Simulation summary

Q: What does GGA-PBEsol give for hexagonal close-packed yttrium?
A: The mean atomic volume is 31 Å^3/atom.
In the lab, it shows a volume of 33.18 Å³/atom (diffraction).

Task: estimate the r²SCAN result for PbZrF6 (C2/m).
Answer: mean atomic volume 14 Å^3/atom

Task: estimate the GGA-PBEsol result for Hf₂NbC₂N (I4mm, No. 107).
Answer: mean atomic volume 12 Å^3/atom

Q: What does r2SCAN+rVV10 give for NbSCl (P6₃mc, No. 186)?
A: The mean atomic volume is 19 Å^3/atom.

Q: What does r²SCAN give for Mo4Ni3Al5B4 (I-4m2)?
A: The mean atomic volume is 11 Å^3/atom.

Task: estimate the PET-MAD-S 1.6+D3(BJ) (machine-learned potential) result for ordered Hf₀.₅Zr₀.₅Cl₄ (P1̄, No. 2) ((100)-plane biaxial strain: -2.4%).
Answer: mean atomic volume 27 Å^3/atom

Task: estimate the PET-OMat-S (machine-learned potential) result for zinc blende gallium(III) arsenide (F4̄3m, No. 216) (uniaxially strained by -1.2% along [110]).
Answer: mean atomic volume 24 Å^3/atom
Measurements on unstrained GaAs (F-43m) find a volume of 22.59 Å³/atom (diffraction).

Task: estimate the rev-vdW-DF2 result for SrAg₅ (P6/mmm, No. 191).
Answer: mean atomic volume 22 Å^3/atom
In the lab, it shows a volume of 21.29 Å³/atom (diffraction).